Within r²SCAN with HSE06 band edges, Na<sub>i</sub> in tetragonal zirconia (in the growth that favours it most) (remark: further charges may be stable) is found to have a formation energy with Fermi level in mid gap of 1.27 eV. Neutral Va<sub>Hg</sub> in orthorhombic SnHgSr (space group Cmc2<sub>1</sub>) (24-atom cell) was studied in DFT-HSE06, where its density of states within about 0.4 eV of the Fermi level equals 0.257 states/eV per atom. Within r²SCAN+rVV10, monoclinic SrBaSiSe<sub>4</sub> (space group P2<sub>1</sub>/m) is found to have a mean Bader charge (Ba) of 1.50 e, a mean Bader charge (Sr) of 1.54 e, a mean Bader charge (Si) of 2.27 e and a mean Bader charge (Se) of -1.33 e. orthorhombic dinickel silicide (001) on top of B1 lanthanum bismuthide (100) was studied in r²SCAN+rVV10, where its work of separation equals 1.77 J/m², its shortest distance across equals 2.60 Å and its contact potential equals 0.80 eV. Within DFT-r2SCAN, trigonal Li₂CeAgBi₂ (space group P3̄m1) is found to have a nearest neighbours (Li–Bi) of 2.86 Å, a nearest neighbours (Li–Ag) of 2.91 Å and a nearest neighbours (Ce–Bi) of 3.30 Å. Within DFT-r2SCAN, BaLa4Ti4O15 (space group P-3c1) is found to have an electronic permittivity of 5.58, a lowest optical vibration at Γ of 46 cm⁻¹, a highest vibration at Γ, with the longitudinal shift of 765 cm⁻¹ and a mean frequency of the polar vibrations of 107 cm⁻¹. cubic SiC<sub>2</sub>N<sub>4</sub>(111)/orthorhombic distrontium germanide (010) was studied in r²SCAN+rVV10 with HSE06 band edges, where its valence offset (film less substrate) equals -3.63 eV and its conduction offset (film less substrate) equals 1.15 eV. rhombohedral MoMg<sub>3</sub>O<sub>6</sub> (space group R3) was studied in r²SCAN+U, where its net moment equals 0.0 μB/atom. Fe4Co3 (space group C2/m) was studied in DFT-r2SCAN, where its elastic constant (C44) equals 147 GPa, its elastic constant (C55) equals 120 GPa, its elastic constant (C66) equals 141 GPa, its elastic constant (C15) equals 36.9 GPa, its elastic constant (C25) equals 1.6 GPa and its elastic constant (C35) equals -34.8 GPa. rhombohedral RbTbSe<sub>2</sub>(10-14)/orthorhombic Li<sub>2</sub>PdO<sub>2</sub>(001) was studied in r²SCAN+rVV10 with HSE06 band edges (remark: 4f levels left out), where its valence offset (film less substrate) equals 1.09 eV and its conduction offset (film less substrate) equals 0.39 eV. orthorhombic AlSrCsSe<sub>3</sub> (space group Cmcm) was studied in r²SCAN + spin-orbit coupling, where its valence spin splitting equals 0.00 meV, its valence spin splitting coefficient α equals 0.00 eV Å, its conduction spin splitting equals 0.00 meV and its conduction spin splitting coefficient α equals 0.00 eV Å. monoclinic Sn<sub>3</sub>InBa<sub>2</sub> (space group Cm) was studied in DFT-r2SCAN, where its bulk modulus equals 36 GPa. alpha-Mg3Bi2 (space group P-3m1) was studied in revPBE, where its isotropic shear modulus equals 13.4 GPa, its isotropic Young's modulus equals 35.7 GPa, its isotropic Poisson's ratio equals 0.328, its elastic constant C11 equals 57.0 GPa, its elastic constant C12 equals 29.8 GPa and its elastic constant C13 equals 18.6 GPa. Measurements on it find a shear modulus of 13.4 GPa (resonant ultrasound spectroscopy) and a Young's modulus of 36 GPa (by resonant ultrasound spectroscopy). Within DFT-r2SCAN, monoclinic Sc<sub>3</sub>NTe<sub>3</sub> (space group P2<sub>1</sub>/c) is found to have a mean Bader basin volume (Sc) of 11.4 Å³, a mean Bader basin volume (N) of 16.2 Å³ and a mean Bader basin volume (Te) of 39.9 Å³. Li3PaPu2Te6 (space group C2/m) was studied in r²SCAN+rVV10, where its plasma frequency equals 0.45 eV, its rms Fermi velocity equals 0.47 ×10⁵ m/s, its resistivity times mean free path equals 138 ×10⁻¹⁶ Ω m², its lowest plasma frequency equals 0.35 eV, its highest plasma frequency equals 0.52 eV and its resistivity times mean free path along best axis equals 99.6 ×10⁻¹⁶ Ω m². orthorhombic Li<sub>4</sub>I<sub>3</sub>Br (space group Pmn2<sub>1</sub>) was studied in r²SCAN+rVV10, where its nearest neighbours (Li–Br) equals 2.52 Å and its nearest neighbours (Li–I) equals 2.74 Å. Within PBEsol+SOC, La2AlNiO6 (space group C2/m) is found to have a net moment of 0.1 μB/atom. orthorhombic CuNaRb<sub>2</sub>Br<sub>5</sub> (space group Cmc2<sub>1</sub>) was studied in r²SCAN+U+rVV10, where its energy above hull equals 58 meV/atom and its density equals 3.74 g/cm³. cubic BiCs<sub>3</sub>O<sub>3</sub> (space group P2<sub>1</sub>3) was studied in r²SCAN+rVV10 and r²SCAN, where its largest longitudinal e equals 0.10 C/m², its largest longitudinal d equals 4.6 pC/N, its largest shear d equals 8.0 pC/N, its size of hydrostatic d equals 0.0 pC/N, its largest longitudinal g equals 61.9 mV m/N and its largest thickness coupling k2 equals 0.4 %. Within PBE0-1/3, In5GaP5As (space group Pmm2) is found to have a calculated band gap of 2.4 eV. Ti2TaAu (space group P4/mmm) was studied in DFT-r2SCAN, where its electrons per atom (filled shells, Ti 3d) equals 2.9, its band centre from the Fermi level (filled shells, Ti 3d) equals -1.48 eV, its electrons per atom (filled shells, Ta 5d) equals 4.2, its band centre from the Fermi level (filled shells, Ta 5d) equals -1.56 eV, its electrons per atom (filled shells, Au 5d) equals 9.5 and its band centre from the Fermi level (filled shells, Au 5d) equals -5.47 eV. Within DFT-r2SCAN, monoclinic Zn<sub>3</sub>Au<sub>5</sub>Ca<sub>4</sub> (space group Pm) is found to have a plasma frequency of 4.61 eV, a rms Fermi velocity of 5.89 ×10⁵ m/s, a resistivity times mean free path of 14.5 ×10⁻¹⁶ Ω m², a lowest plasma frequency of 4.09 eV, a highest plasma frequency of 5.32 eV and a resistivity times mean free path along best axis of 11.5 ×10⁻¹⁶ Ω m². Within DFT-PBEsol, NaCl-type zirconium monoarsenide is found to have a resistivity at 300 K of a square wire 8 nm wide of 41.7 μΩ cm. Within DFT-r2SCAN, BaSrAg2S2F2 (space group P4mm) (remark: signs depend on the cell's orientation) is found to have a Pockels coefficient (r33) of -1.09 pm/V, a Pockels coefficient (r13) of 0.95 pm/V and a Pockels coefficient (r51) of -0.64 pm/V.